crystal; space group; experiment; functional; compression modulus [GPa]
CrRu4Ga3; I4/mmm, tetragonal; -; DFT-r2SCAN; 221
HfTiO4; P21212, orthorhombic; HfTiO4 (columbite-type (alpha-PbO2), disordered cations, Pbcn): bulk modulus 147 GPa (ceramic, 300 K, high-pressure x-ray diffraction); r2SCAN+rVV10; 221
Al3GaSe8; P1; -; PET-OMat-S+D3(BJ) (machine-learned potential); 23
RhGeRuO6; P42nm, tetragonal; -; DFT-r2SCAN; 263